Crystal, Symmetry, System, Method, Remark, Result, expt.
ZrNi3 (10-10)/Bi2TeO6 (110) Schottky contact, -, -, r²SCAN+rVV10 with HSE06 band edges, this method failed a lab check: a barrier's change between two metals on one substrate, electron barrier 0.03 eV; hole barrier 2.94 eV, -
A15 V3Si, Pm-3n, +1.5% uniaxial strain along [111], PET-OMAD-S (machine-learned potential), -, volume 12.6 Å³/atom, unstrained V3Si (Pm-3n): volume 13.03 Å³/atom (diffraction)
ordered SbGaS2.5Se0.5, C2, -, HSE06, -, theoretical band gap 1.99 eV, -
C3S8, P-1, -, HSE06, -, theoretical least direct gap 2.52 eV; theoretical band gap with spin-orbit coupling 2.18 eV, -
CaPb5, P-3m1, -, r2SCAN, -, shear modulus 14 GPa; Young's modulus 39 GPa, -
AgHg3Cl8, P-1, -, HSE06, -, theoretical least direct gap 1.69 eV; theoretical band gap with spin-orbit coupling 1.63 eV, -
K2Mg3GeP4, C222, -, PBEsol, -, shear modulus (Hill average) 13.48 GPa; Young's modulus (Hill average) 34.53 GPa; Poisson's ratio (Hill average) 0.281; longitudinal speed of sound in a polycrystal 4.294 km/s; transverse speed of sound in a polycrystal 2.372 km/s, -
Ca2Ni6SiB, R-3m, -, r2SCAN, -, states at the Fermi level per eV per atom of its element (Ca 3d) 0.20; states at the Fermi level per eV per atom of its element (Ni 3d) 0.43; states at the Fermi level per eV per atom of its element (Si 3p) 0.31; states at the Fermi level per eV per atom of its element (B 2p) 0.44, -
La2Au5Al8Si2, Cmmm, -, r2SCAN, -, elastic constant (C44) 60.1 GPa; elastic constant (C55) 42.1 GPa; elastic constant (C66) 59.7 GPa, -
CoMn2SiO4, Cm, temperature: 600 K, r²SCAN+U, -, lattice thermal conductivity 1.8 W/(m K); isotopically pure lattice thermal conductivity 1.8 W/(m K); lattice thermal conductivity in 100 nm grains 1.6 W/(m K); lattice thermal diffusivity 0.58 mm²/s; isochoric heat capacity 3.12 MJ/(m³ K); heat capacity weighted anharmonic linewidth percent of frequency 7.7, -
TlBeCrS3, Cmcm, -, r²SCAN shifted to the HSE06 gap, -, refractive index at long wavelengths 2.76; electronic permittivity 7.61; refractive index at 589 nm 3.20; birefringence at long wavelengths 0.089; birefringence at 589 nm 0.222; onset of direct absorption at 1 per μm 2.18 eV, -
Zr2TiSi2, P4/mbm, "Sc substituting for Ti, 1 in 6", r2SCAN, -, lattice constant a 6.902 Å; lattice constant c 3.750 Å; mean distance from the doped site to its 4 nearest neighbours 2.763 Å; change in volume per atom 1.020 %, -